First-principles data

| Formula | Space group | Case | Functional | Remark | Result | measured |
|---|---|---|---|---|---|---|
| YScTe | P4/nmm | - | DFT-PBEsol | - | bulk elastic modulus 75 GPa | - |
| NiAs-type NbS | P63/mmc | +1% uniaxial strain along [1-100] | HISS | - | cell volume per atom 15.2 A^3/atom | unstrained NbS (P63/mmc): volume 15.42 Å³/atom (diffraction) |
| NdTa7O19 (neodymium heptatantalate) | P-6c2 | at 300 K | DFT (r2SCAN) | - | cubic force at classical thermal amplitudes (% of harmonic) 12; tunnelling contribution as a percentage of thermal conductivity 36 | - |
| LaTaO4 | Cmc21 | - | DFT (r2SCAN) | - | band gap pressure coefficient -17.7 meV/GPa; calculated derivative of the band gap with respect to ln V 2.24 eV; calculated rate of change of the minimum vertical gap with the natural logarithm of volume 5.78 eV; B 127 GPa | - |
| Rb3Au7 intermetallic | Cmmm | (0 0 1) facet, outermost layer a half layer of Rb2Au, subsurface 2 Au | DFT (r2SCAN) | - | displacement of surface rubidium atoms away from the middle of the slab -0.29 angstrom; displacement of surface gold atoms away from the middle of the slab 0.10 angstrom | - |
| cesium nickel rhodium bromide CsNiRhBr6 | P312 | - | r2SCAN+U+rVV10 | - | E_VBM − E_VBM(opposite spin) 0.00 eV; spin splitting between the conduction band edges 0.02 eV | - |
| MgPt6Cu | Fm-3m | - | DFT (r2SCAN) | - | Pt 5d partial density of states at the Fermi level per eV per Pt atom 0.84; Cu 3d partial density of states at the Fermi level per eV per Cu atom 0.23 | - |
| yttrium copper silicide Y3Cu4Si4 | Immm | - | DFT (r2SCAN) | - | cell volume per atom 16.7 A^3/atom | - |
| Rb3ZnH5 | I4/mcm | electrons | HSE06 + SOC | - | maximum power factor per unit relaxation time (PF/τ) for Seebeck magnitudes ≥ 100 μV/K at room temperature 11 ×10¹⁰ W/(m K² s) | - |
| DyLi2Pb | Fm-3m | - | hybrid DFT (HSE06) | - | net magnetic moment μ 1.02 μ_B/atom | - |
| Ti2TaW | Imma | - | DFT (r2SCAN) | - | total spin magnetic moment with spin-orbit coupling 1.33 μB per formula unit | - |
| hafnium zirconium carbide Hf2Zr2C3 | C2/m | - | DFT (r2SCAN) | - | average imaginary part of the interband relative permittivity (800–2500 nm) 17 | - |
| Y2O3 (yttrium oxide) | R-3c | - | DFT-PBEsol | - | density 5.25 g/cm³; energy above the convex hull of competing phases 51 meV per atom | Y2O3 (cubic, Mn2O3 type, Ia-3): density 5.01 g/cm³ (X-ray cell dimensions) |
| barium strontium copper oxide BaSrCuO3 | C2/m | - | DFT (r2SCAN) | - | K/μ 1.98; longitudinal wave velocity 5.28 km/s; shear-wave speed cs 2.90 km/s; mean sound velocity vm 3.23 km/s; θD 384 K; amorphous limit of the lattice thermal conductivity 0.98 W/m-K | - |
| rubidium lithium chromium iodide Rb2LiCrI6 | P-3m1 | - | DFT-PBEsol | doubtful | electron effective mass 0.96 mₑ | - |
| Sc4ZrAl intermetallic | Cmmm | - | DFT (r2SCAN) | - | shortest Sc–Zr bond length 3.07 angstrom; shortest Sc–Al bond length 3.09 angstrom; NN Sc–Sc separation 3.12 angstrom | - |
| 3R β-copper(I) thiocyanate | - | phosphorus atom occupying a sulfur lattice site | hybrid DFT (HSE06) | - | ε(0/1-) − Ev 1.03 eV; Ec − ε(0/1-) 2.39 eV | - |
| K2PaSe3 | C2/m | - | r2SCAN+rVV10 shifted to the HSE06 gap | - | refractive index n for 589 nm light polarised normal to (001) 2.12; refractive index nb at 589 nm 2.22; a-axis refractive index at 589 nm 2.23 | - |
| Ba2CuF6 | Cmce | - | DFT (r2SCAN) | - | convex hull distance ΔE_hull 0.0 meV per atom; cohesive energy per atom 4.91 eV per atom; density 5.51 g/cm³ | - |
| beta-gallium(III) selenide | Cc | bismuth atom occupying a selenium lattice site (site 2 of 3), 1 in 30 | hybrid DFT (HSE06) | - | calculated widest DOS gap near the Fermi level EF 1.284 eV; calculated HOMO-LUMO gap 0.000 eV | undoped Ga2Se3 (β, Cc): band gap 1.98 eV (300 K, electrical) |
| GeSi38BC39As | P1 | - | DFT (r2SCAN) | - | shear modulus μ 198 GPa | - |
| In2S3 (indium sulfide) | Imm2 | +2% uniaxial strain along [100] | DFT-PBEsol | - | lowest optical phonon frequency at Γ (imaginary shown as negative) 39.87 1/cm | - |
| BaMn(BO3)2 | R-3 | - | r2SCAN + SOC | - | magnetic anisotropy constant K -0.026 MJ/m³; magnetocrystalline anisotropy (MCA) -0.019 meV per magnetic atom | - |
| Cd4TeSe3 | P-43m | native selenium interstitial | r2SCAN+rVV10 with HSE06 band edges | - | ε(2+/1+) − Ev 0.08 eV; Ec − ε(2+/1+) 1.32 eV; ε(1+/0) − Ev 0.20 eV; Ec − ε(1+/0) 1.20 eV | - |